With r2SCAN meta-GGA, we obtain for C at infinite dilution in Ti3ZrN4 in Cmmm a ΔH_sol(C on N site) of -1.31 eV, a solution energy of C on the N site at saturation of -0.04 eV and a misfit volume of substitutional carbon on the nitrogen sublattice of 1.4 Å^3. With r2SCAN meta-GGA, we obtain for Hf13S24 in P-1 a C24 of 21.1 GPa, a C25 of -3.7 GPa, a C26 of -21.1 GPa, a C34 of 17.8 GPa, a C35 of 25.4 GPa and a C36 of 3.2 GPa. Calculations on Hg2SrO3 in Immm with MACE-MPA-0 (machine-learned potential) yield a bulk modulus B of 86 GPa. Calculations on TiCa6O8 in Fm-3m with r2SCAN+rVV10 yield a magnetic moment of 0.0 μB/atom. Calculations on PdRh2Si2 in P4/mbm with r2SCAN meta-GGA yield a CIELAB lightness L* of 68, a CIELAB a* of 9, a b* coordinate in CIELAB colour space of 1 and a metric chroma C*ab of 9. Calculations on Hf3Y2Ge4 in P4_12_12 with r2SCAN meta-GGA yield an electron occupation of the 4p subshell per germanium atom of 3.0 and a mean energy of the filled germanium 4p states measured from the Fermi level of -2.82 eV. With r2SCAN meta-GGA, we obtain for Co2LaB2C in I4/mmm a product of resistivity and electron mean free path along the least favourable axis of 50.1 ×10⁻¹⁶ Ω m². With r2SCAN+U, we obtain for NiCaO3 in P6_3mc an EFG Vzz (Ca) of 1.31 ×10²¹ V/m², an EFG asymmetry parameter η at the Ca site of 0.00, a magnitude of e²qQ/h at the Ca site of 1.29 MHz, a highest ν_NQR(Ca) of 0.276 MHz, an EFG Vzz (Ni) of 1.88 ×10²¹ V/m² and an EFG asymmetry parameter η at the Ni site of 0.00. With r2SCAN meta-GGA, we obtain for Na2S2O6·2H2O in Pnma a root-mean-square displacement of sodium atoms along a at 298 K of 0.136 angstrom, a u_rms(Na) along b at 298 K of 0.148 angstrom, a u_rms of Na along c at 298 K of 0.144 angstrom, a root-mean-square displacement of hydrogen atoms along a at 298 K of 0.217 angstrom, a u_rms(H) along b at 298 K of 0.199 angstrom and a u_rms of H along c at 298 K of 0.185 angstrom. With r2SCAN meta-GGA, we obtain for ScNi on N-terminated diamond(110) a specific interface energy γi of 4.40 J/m². With r2SCAN+rVV10, we obtain for a film of Ag(001) on V2C(111) a work of interfacial separation per unit area of 2.36 J/m², a work of adhesion Wad (at most 2γ_metal) of 2.36 J/m², a contact angle of 35 deg and an equilibrium interfacial distance d0 of 1.37 angstrom. With r2SCAN+rVV10 with HSE06 band edges, we obtain for the cubic NaF(100)/tetragonal Ba2ZnN2(001) heterointerface a valence band offset of NaF with respect to Ba2ZnN2 of -6.43 eV and a conduction band offset of NaF with respect to Ba2ZnN2 of 1.23 eV. With r2SCAN meta-GGA, we obtain for ZnScY in I4mm a plasma frequency ωp of 2.42 eV, a square root of the mean-square Fermi velocity of 2.48 ×10⁵ m/s, a ρλ of 22.3 ×10⁻¹⁶ Ω m², a minimum plasma frequency of 2.01 eV, a max. plasma freq. of 2.59 eV and an electrical resistivity times electron mean free path (ρ·λ) for transport along the best axis of 19.9 ×10⁻¹⁶ Ω m². With r2SCAN meta-GGA, we obtain for UPa3Na4N8 in R-3m an energy above hull (E_hull) of 0.0 meV/atom, an energy of cohesion of 5.59 eV per atom, a crystallographic density Dx of 7.63 g/cc and an E_form (SOC) of -1.422 eV per atom. With RS-DDH, we obtain for HfSnSi2O8 in Cmm2 a computed energy band gap of 5.4 eV. As measured, PtS2 (P-3m1) has a volume of 18.26 Å³/atom (diffraction). With HSE06+D3(BJ), we obtain for 1T-PtS2 in P-3m1 a cell volume per atom of 17 Å3/atom. Calculations on a Li-for-Mg substitution (Li_Mg) in magnesium cyanamide in R-3m with r2SCAN with HSE06 band edges (remark: further charges may be stable) yield a (0/-1) charge transition level above the VBM of 0.94 eV and a (0/-1) charge transition level below the CBM of 4.14 eV. Calculations on Ta2CaN4 in Cmcm with r2SCAN meta-GGA yield an energy above hull (E_hull) of 0.0 meV/atom, an energy of cohesion of 6.70 eV per atom, a crystallographic density Dx of 9.14 g/cc and an E_form (SOC) of -1.389 eV per atom. Calculations on a Te monovacancy (V_Te) in beta-tellurium trioxide with r2SCAN with HSE06 band edges yield a 0–0 transition energy for electron capture starting from charge state +4 of 1.60 eV, a lattice relaxation energy for electron capture by the +4 charge state of 0.60 eV, a ⟨ħω⟩ (e⁻ capture, initial q = +4) of 66 meV, a HR factor S, lower limit (e⁻ capture, charge state +4) of 9.1, a classical nonradiative multiphonon (NMP) barrier for electron capture in charge state +4 of 0.41 eV and an emission peak energy for radiative electron capture in charge state +4 of 1.00 eV. With r2SCAN meta-GGA, we obtain for Hf2RhIrBi2 in Pm a formation energy of -0.7 eV per atom. With r2SCAN meta-GGA, we obtain for TaSrBa2O6 in C2/m a N_5d(EF) of Ba in states/(eV·Ba atom) of 0.083, a N_4d(EF) of Sr in states/(eV·Sr atom) of 0.047, a N_5d(EF) of Ta in states/(eV·Ta atom) of 0.009 and a N_2p(EF) of O in states/(eV·O atom) of 1.00. With r2SCAN meta-GGA, we obtain for a Lu10Li10O19(110) slab in P2_1/m a surface energy σ of 1.4 J/m². With DFT (PBEsol), we obtain for the (11-20) surface of MgSc2MnO6 in R-3 (5.3 Å film) a surface energy σ of 1.3 J/m². With PET-MAD-S 1.6+D3(BJ) (machine-learned potential), we obtain for a nanosheet of magnesium telluride in R-3m (4 layers thick) a cleavage energy Ecl of 0.2 J/m². Calculations on SnCd3S2Se2 in Cmmm with rev-vdW-DF2 yield a cell volume per atom of 23 Å3/atom. Calculations on CaSb2S4 in C2 with HSE06 hybrid DFT yield a computed Eg^dir of 2.14 eV, a bandgap calculated with spin–orbit coupling (SOC) of 2.11 eV and a computed smallest same-k valence-to-conduction gap with SOC of 2.11 eV. With DFT (PBEsol), we obtain for HfMnAu6 in C2/m (+2.4% uniaxial strain along [010]) a unit-cell edge length a of 8.842 angstrom, a unit-cell edge length b of 4.238 angstrom, a c lattice constant of 8.262 angstrom, a crystallographic density Dx of 17.21 g/cc, a mean distance to the closest neighbouring atom of 2.816 angstrom and a min. Hf–1NN distance of 2.859 angstrom. With r2SCAN with HSE06 band edges, we obtain for the interface between YPt3 and Ge(111) (remark: this method failed its lab check) an n-type Schottky barrier height of 0.68 eV and a p-type Schottky barrier height of -0.02 eV. Calculations on YScPt4Al2 in P-6m2 with r2SCAN meta-GGA yield an ε2 at 0.5 eV excluding the intraband (Drude) term of 75, an ε2 at 0.75 eV excluding the intraband (Drude) term of 46, an ε2 at 1 eV excluding the intraband (Drude) term of 29, an ε2 at 1.25 eV excluding the intraband (Drude) term of 20, an ε2 at 1.5 eV excluding the intraband (Drude) term of 13 and an ε2 at 2 eV excluding the intraband (Drude) term of 13. Calculations on Ba2ZnTcO6 in Fm-3m with r2SCAN meta-GGA yield a saturation magnetization of 0.088 T and a spin polarization P at the Fermi energy of 100 %. With r2SCAN meta-GGA, we obtain for Al7MgAg8O16 in R-3m a cell volume per atom of 11 Å3/atom. With r2SCAN meta-GGA, we obtain for Rh4Ge3Sb in Pm a cell volume per atom of 16 Å3/atom.